| Formula | Space group | Case | Theory | Remark | Result | experimental value |
|---|---|---|---|---|---|---|
| monoclinic In$_{4}$SiS$_{4}$ | No. 9 | antimony-on-sulfur substitution (site 3 of 4), 1 of 16 replaced | HSE06 hybrid DFT | - | computed widest gap in the density of states around E$_{F}$ 0.216 eV; computed occupied-unoccupied gap 0.000 eV | - |
| ilmenite-type NiTiO$_{3}$ | - | - | HSE06 hybrid DFT | not the ground state | computed widest gap in the density of states around E$_{F}$ 4.069 eV; computed occupied-unoccupied gap 4.069 eV; maximum local spin moment 1.740 μB | ordered moment = 2.3 μB (for Ni, neutron diffraction) |
| monoclinic Zn$_{5}$S$_{2}$SeTe$_{2}$ | No. 8 | - | HSE06 hybrid DFT | - | computed widest gap in the density of states around E$_{F}$ 2.017 eV; computed occupied-unoccupied gap 2.017 eV | - |
| MgGa2SnAs4 | I-42m | Hg substituting for Ga, 1 in 10 | TASK | - | computed widest gap in the density of states around E$_{F}$ 1.250 eV; computed occupied-unoccupied gap 0.000 eV | - |
| HP-Bi$_{2}$O$_{3}$ | No. 159 | palladium-on-bismuth substitution (5-fold site), 12.5% Pd doping | MS1 | - | computed widest gap in the density of states around E$_{F}$ 0.899 eV; computed occupied-unoccupied gap 0.899 eV | Bi2O3 (phase not stated): band gap = 2.8 eV (n-type electrode) |
| MgCd2HgTe4 | Amm2 | neutral Te vacancy (next to 2 Cd and 2 Mg), 32-atom cell | HSE06 hybrid DFT | - | computed widest gap in the density of states around E$_{F}$ 1.377 eV; computed occupied-unoccupied gap 1.377 eV | - |
| monoclinic Pb$_{5}$S$_{2}$Te$_{3}$ | No. 12 | arsenic-on-tellurium substitution (site 1 of 2), 1 of 9 replaced | HSE06 hybrid DFT | - | computed widest gap in the density of states around E$_{F}$ 0.715 eV; computed occupied-unoccupied gap 0.000 eV | - |
| cotunnite HfO2 | Pnma | Fe substituting for Hf, 1 in 8 | r2SCAN meta-GGA | - | computed widest gap in the density of states around E$_{F}$ 1.610 eV; computed occupied-unoccupied gap 1.391 eV | HfO2 (phase not stated): band gap = 6.0 eV (gate dielectric) |
| monoclinic K$_{3}$NaZn$_{2}$Sn$_{2}$ | No. 6 | strontium-on-potassium substitution (site 3 of 3), 1 of 12 replaced | HSE06 hybrid DFT | - | computed widest gap in the density of states around E$_{F}$ 0.409 eV; computed occupied-unoccupied gap 0.000 eV | - |
| trigonal InSb | No. 156 | - | r2SCANh | - | computed widest gap in the density of states around E$_{F}$ 0.527 eV; computed occupied-unoccupied gap 0.527 eV | InSb (cubic, F-43m): band gap = 0.18 eV (300 K) |
| monoclinic Mg$_{2}$ZnN$_{2}$ | No. 12 | neutral magnesium-on-zinc antisite defect, 40-atom simulation cell | r2SCAN+rVV10 | - | computed widest gap in the density of states around E$_{F}$ 0.998 eV; computed occupied-unoccupied gap 0.998 eV | - |
| In3BAs2Sb2 | P1 | - | r2SCANh | - | computed widest gap in the density of states around E$_{F}$ 0.331 eV; computed occupied-unoccupied gap 0.331 eV | - |
| orthorhombic CsB$_{2}$TaO$_{6}$ | No. 31 | sulfur-on-oxygen substitution (site 1 of 4), 1 of 24 replaced | DFT (PBEsol) | - | computed widest gap in the density of states around E$_{F}$ 2.648 eV; computed occupied-unoccupied gap 2.648 eV | - |
| trigonal Sr$_{3}$Ga$_{3}$Ge$_{2}$TaO$_{14}$ | No. 150 | aluminum-on-germanium substitution, 1 of 4 replaced | TM | - | computed widest gap in the density of states around E$_{F}$ 3.728 eV; computed occupied-unoccupied gap 0.000 eV | - |
| Sn5S6Se4 | P-3m1 | - | PBEsol+D3(BJ) | - | computed widest gap in the density of states around E$_{F}$ 0.569 eV; computed occupied-unoccupied gap 0.569 eV | SnS1.2Se0.8 (alloy, P-3m1): optical gap = 1.71 eV (300 K, piezoreflectance) |
| monoclinic MgZn$_{3}$Se$_{2}$Te$_{2}$ | No. 8 | phosphorus-on-tellurium substitution (next to 2 Mg and 2 Zn), 8.33% P doping | DFT (PBEsol) | - | computed widest gap in the density of states around E$_{F}$ 0.426 eV; computed occupied-unoccupied gap 0.000 eV | - |
| monoclinic K$_{2}$SnSeTe | No. 11 | bismuth-on-tellurium substitution, 12.5% Bi doping | r2SCAN meta-GGA | - | computed widest gap in the density of states around E$_{F}$ 0.906 eV; computed occupied-unoccupied gap 0.000 eV | - |
| monoclinic Mg$_{3}$Cd$_{3}$S$_{5}$Se | No. 6 | neutral vacancy on the cadmium sublattice (next to 3 S and 1 Se), 24-atom simulation cell | TASK | doubtful: the moment doesn't fit the electron count, so bands are partly filled on this k-mesh | computed widest gap in the density of states around E$_{F}$ 3.219 eV; computed occupied-unoccupied gap 0.000 eV | - |
| tetragonal CsNa$_{2}$CuS$_{2}$ | No. 107 | neutral vacancy on the sulfur sublattice (site 2 of 2), 30-atom simulation cell | DD-RSH-CAM | - | computed widest gap in the density of states around E$_{F}$ 3.029 eV; computed occupied-unoccupied gap 3.029 eV | - |
| orthorhombic ZnCrAlS$_{4}$ | No. 74 | - | HISS | - | computed widest gap in the density of states around E$_{F}$ 2.680 eV; computed occupied-unoccupied gap 2.680 eV; maximum local spin moment 2.978 μB | - |
| trigonal BaAl$_{2}$Ti$_{2}$O$_{8}$ | No. 147 | - | DD-RSH-CAM | - | computed widest gap in the density of states around E$_{F}$ 8.719 eV; computed occupied-unoccupied gap 8.719 eV | - |
| rhombohedral RbScTe$_{2}$ | No. 160 | neutral rubidium self-interstitial, 28-atom simulation cell | r2SCAN meta-GGA | - | computed widest gap in the density of states around E$_{F}$ 1.322 eV; computed occupied-unoccupied gap 0.000 eV | - |
| ScAlNb2O8 | Cm | neutral Al-on-Nb antisite (5-fold site), 36-atom cell | N12-SX | doubtful: a hybrid seldom loses a moment, so this one has probably kept a false state from its start | computed widest gap in the density of states around E$_{F}$ 2.256 eV; computed occupied-unoccupied gap 1.940 eV; total spin moment per cell 0.000 μB; maximum local spin moment 0.732 μB | - |
| tetragonal Rb$_{2}$AgBiCl$_{6}$ | No. 87 | - | HSE06 hybrid DFT | - | computed widest gap in the density of states around E$_{F}$ 3.190 eV; computed occupied-unoccupied gap 3.190 eV | - |